Calculated properties

We ran r2SCAN+rVV10 on Tl2S in P63/mmc and found that its volume per atom is 30 Å^3/atom. Experimentally, Tl2S (R3) has a volume of 28.71 Å³/atom (diffraction).
We ran r2SCAN shifted to the HSE06 gap on RbK3(NO3)4 in R32 and found that its n_⊥c (λ = 589 nm) is 1.57 and its refractive index for 589 nm light polarised parallel to the c-axis is 1.33.